DFT results

Cd5Se3Te2(100) slab [I-4m2], 8.8 Å thick layer by rMS-RPBEl -> E_vac − E_CBM 3.89 eV
La6PtSn2 [P-62m] by r2SCAN -> electronic density of states at the Fermi level N(E_F) 0.90 per eV per atom
Ga2SeS [P-3m1] by r2SCAN+rVV10 -> F_vib(50 K) 35 meV atom⁻¹, F_vib(100 K) 31 meV atom⁻¹, F_vib(200 K) 13 meV atom⁻¹, F_vib(298 K) -16 meV atom⁻¹, F_vib(600 K) -145 meV atom⁻¹, F_vib(1000 K) -376 meV atom⁻¹
Ta2BaO6 [Pbam], holes by r2SCAN + SOC -> Seebeck coefficient (1e+18 cm⁻³ doping, 900 K) 803 μV K⁻¹, Seebeck coefficient (1e+19 cm⁻³ doping, 900 K) 605 μV K⁻¹, Seebeck coefficient (1e+20 cm⁻³ doping, 900 K) 407 μV K⁻¹, Seebeck coefficient (1e+21 cm⁻³ doping, 900 K) 214 μV K⁻¹
ZnBaOS [Pca21] by WC -> calculated bandgap 1.81 eV; vs expt.: ZnBaOS (Cmcm): band gap 3.9 eV (powder, diffuse reflectance)
Lu4Se5S [Pm] by r2SCAN -> lowest optical phonon frequency at Γ (imaginary shown as negative) 40.38 1/cm
Mn2CrAs4 [C2/m] by r2SCAN -> ΔE_f -0.30 eV/atom
Ti2BaO5 [C2] by r2SCAN (remark: signs depend on the cell's orientation) -> Pockels coefficient r63 -2.55 pm/V, Pockels coefficient r52 -0.26 pm/V
CoCdO2 [R-3m] by r2SCAN -> ΔE_f -1.10 eV/atom
AlTi3C [Pm-3m], uniaxially strained by +2.25% along [110], zero transverse strain by HSEsol -> lowest optical phonon frequency at Γ (imaginary shown as negative) 211.5 1/cm
NbTiSi [P4/nmm] by r2SCAN -> density of states N(E) averaged over approximately E_F ± 0.2 eV 0.522 states/eV per atom
BiBaBS4 [C2/m], B vacancy (V_{B}) by r2SCAN with HSE06 band edges -> zero-phonon line energy E_ZPL for capture of a hole by the defect with charge -3 1.47 eV, relaxation energy for hole capture in charge state -3 0.85 eV, mean energy of the phonons coupled to hole capture by a centre of charge -3 23 meV, classical activation energy for non-radiative capture of a hole by the defect with charge -3 0.11 eV, PL band maximum ħω_max for radiative capture of a VBM hole in charge state -3 0.62 eV, emission bandwidth at 300 K for hole capture by a center of charge -3 0.51 eV